DFT results

Sc2Sb2STe5, ultrathin sheet | HSE | theoretical VBM–CBM gap: 1.36 eV
CsTi2Cl7 in P2/c, at 600 K | r2SCAN+U+rVV10 | lattice thermal conductivity along the a axis within a single 100 nm grain: 0.35 W/m·K | intragranular κ_lat along the b axis (grain size 100 nm): 0.63 W/m·K | intragranular κ_lat along the c axis (grain size 100 nm): 0.62 W/m·K
Cs8At3Br4 in C2/m | r2SCAN+rVV10 | electron count per formula unit in the interstitial region: 0.41
(10-11) LaCu2 surface in P6/mmm, Cu-terminated, with La beneath | r²SCAN | azimuthally averaged tensile surface stress: 0.8 N/m
La2Zn in C2/m | r²SCAN | density of states at the Fermi level: 0.92 per eV per atom
Sr2MgSnS5 in Cmc21 | r²SCAN | number of 5s electrons per tin atom in filled states: 1.2 | centre of gravity of the occupied Sn 5s states with respect to the top of the valence band: -8.66 eV | number of 5p electrons per tin atom in filled states: 2.0 | number of 3p electrons per sulfur atom in filled states: 5.1 | centre of gravity of the occupied S 3p states with respect to the top of the valence band: -1.81 eV
amorphous 74.2SiO2–17P2O5–8.8Al2O3 (mol%) | r2SCAN+rVV10 (remark: a learned potential made the glass) | ion-clamped dielectric constant: 2.24 | ε_static: 4.25
Ge2STeSe2 in Cm | r2SCAN+rVV10 | volume per atom: 30.4 Å^3/atom
1T-MnO2 in P-3m1 | rVV10 | largest local spin magnetic moment μ_spin: 2.621 Bohr magnetons; vs expt.: MnO2 (P42/mnm): ordered moment = 2.34 μB (for Mn)
BiAsO4 in P21/c | r²SCAN | volume per atom: 13.5 Å^3/atom; vs expt.: volume = 13.35 Å³/atom (diffraction)
Li3Sb(OH)6Cl2 in P6_3mc | r2SCAN+rVV10 | bulk elastic modulus: 38 GPa
Y4Rh7Sn6 in Im-3m | PBEsol + spin-orbit coupling | ωp: 2.8 eV | rms Fermi velocity: 0.32 ×10⁶ m/s | ħω_ln: 14 meV | α²F(ω)/ω-weighted RMS phonon energy: 16 meV | λ⟨ω²⟩: 83 meV² | phonon energy at which the cumulative electron-phonon coupling λ(ω) reaches half its total: 14 meV
Sr4Mn3O8Cl2 in I4/mmm, at 300 K | r2SCAN+U+rVV10 | cubic force at classical thermal amplitudes (% of harmonic): 16 | four-phonon scattering as a percentage of all scattering of heat-carrying phonons: 9 | wave-like tunneling share of κL in percent: 9
M-TbTaO4, Co substitutional on Ta | r2SCAN with HSE06 band edges (remark: 4f levels left out) | (-/0) CTL above the VBM: 1.34 eV | (-/0) CTL below the CBM: 4.37 eV
Na2Se3 in Pnma, O substitutional on Se, site 4c at 0.25 0.25 0.84 | r2SCAN with HSE06 band edges (remark: further charges may be stable) | number of unpaired electrons (q = +1): 1 | number of unpaired electrons (q = 0): 0.00
GdOBr in P4/nmm | r2SCAN+rVV10 | total magnetic moment per atom: 0.00 μ_B/atom
Cs2ThCl4IBr in Cm | MS0 | volume per atom: 38.9 Å^3/atom
K2Ca2(CO3)3 in R3 | r²SCAN | largest thickness-shear coupling k²: 16.1 % | largest effective e31 of a substrate-clamped film: 0.70 C/m² | highest figure of merit for piezoelectric energy harvesting: 6.6 GPa
MnSn2 in I4/mcm | r²SCAN | C11: 113 GPa | C12: 29.8 GPa | C13: 26.0 GPa | C33: 113 GPa | C44: 25.7 GPa | C66: 37.3 GPa
Tl2AgHg2Br8 in C2/m | r2SCAN+rVV10 | VLT (10 nm film): 82 % | width of the photon-energy range with hyperbolic dispersion: 0.58 eV | mean interband ε″ (800–2500 nm): 0.93
Li7TaO6 in R3, H interstitial defect, in the growth that favours it most | r2SCAN with HSE06 band edges | formation energy at the VBM for charge state +1: -2.59 eV | formation energy at the VBM for charge state 0: 2.63 eV | formation energy at the VBM for charge state -1: 6.03 eV
(100) Ta3Mo surface in I4/mmm, 11.5 Å film | HSE | work function φ: 4.83 eV
PdZn3 in Pm-3m, (111) surface, 4.4 Å film | r²SCAN (remark: doubtful) | N(E) within ~0.2 eV of EF: 0.436 states/eV per atom
OsSbS in P2_1/c | r²SCAN | VRH shear modulus G: 108.6 GPa | isotropic Young's modulus in the Voigt–Reuss–Hill (VRH) scheme: 266.1 GPa | Voigt-Reuss-Hill Poisson ratio ν_VRH: 0.225 | polycrystalline longitudinal sound velocity: 5.480 km s⁻¹ | S-wave velocity of the polycrystalline material: 3.264 km s⁻¹
GaSi3C3N in Pm, interstitial Li | r²SCAN | relaxation volume Ω_rel of an interstitial lithium atom: 5.2 Å3 | change in the cell's net magnetic moment due to a single lithium interstitial: 0.00 Bohr magnetons
La5YS6 in C2/m | r²SCAN | avg. Bader vol. (La): 22.7 Å3 | avg. Bader vol. (Y): 15.8 Å3 | avg. Bader vol. (S): 28.0 Å3
β′-MoO3, mobile electrons | r2SCAN + spin-orbit coupling | Seebeck coefficient S at room temperature and doping concentration 1e+18 cm⁻³: -563 μV K⁻¹ | Seebeck coefficient S at room temperature and doping concentration 1e+19 cm⁻³: -368 μV K⁻¹ | Seebeck coefficient S at room temperature and doping concentration 1e+20 cm⁻³: -189 μV K⁻¹ | Seebeck coefficient S at room temperature and doping concentration 1e+21 cm⁻³: -40 μV K⁻¹
Ta3Nb4Au in Pmmm | r²SCAN | minimum Ta–Nb interatomic distance: 2.80 Å | minimum Nb–Au interatomic distance: 2.84 Å
KLaPdO3 in C2/m | r²SCAN | square root of the per-axis mean-square displacement (MSD) of K at 0 K: 0.058 Å | square root of the per-axis mean-square displacement (MSD) of La at 0 K: 0.034 Å | square root of the per-axis mean-square displacement (MSD) of Pd at 0 K: 0.034 Å | square root of the per-axis mean-square displacement (MSD) of O at 0 K: 0.061 Å
monoclinic HfO2, complex of a N substitutional on O and a Sn substitutional on Hf | HSE (remark: the host may rearrange around N_O–Sn_Hf(+5); the host may rearrange around N_O(+6); N_O(+6) may not be converged) | Eb (positive if bound) for Fermi level at the host's own trapped hole's level: -0.20 eV
Pb(001) on HfO2(−111) (baddeleyite structure) | r2SCAN+rVV10 with HSE06 band edges | n-SBH: 1.58 eV
ZrVI6 in P-31m | rVV10 (remark: not the ground state; doubtful: the gap is so narrow that the bands may be crossed or inverted) | theoretical VBM–CBM gap: 0.10 eV